Calculated properties

Compound; Space group; Functional; Result; experiment
UTlNaSe3; P21/m; DFT-HSE06; calculated E_g (direct) 1.76 eV; -
PdSiS3; Pmma; DFT-HSE06; calculated E_g (direct) 1.70 eV; -
Sc2NiB4O10; P21/c; r2SCAN+U; calculated E_g (direct) 4.18 eV; -
sulvanite-type Cu3VTe4; P-43m; DFT-HSE06; calculated E_g (direct) 1.34 eV; -
C7H7AgO3S; P21/c; DFT-HSE06; "calculated E_g (direct) 4.73 eV; calculated energy gap including spin-orbit interaction 4.70 eV"; -
AuAsS; Pca21; HSE06+D3; "calculated E_g (direct) 1.04 eV; density ρ 8.14 g cm⁻³; energy relative to competing phases 58 meV per atom"; -
spinel Rh4FeCuS8; -; DFT-r2SCAN; calculated E_g (direct) 0.54 eV; -
ordered In0.75Ga0.25P; P-4m2; DFT-HSE06; "calculated E_g (direct) 1.58 eV; calculated energy gap including spin-orbit interaction 1.55 eV"; In0.75Ga0.25P (P63mc): band gap 1.6 eV (nanostructure, 10 K, photoluminescence assigned to band-to-band emission)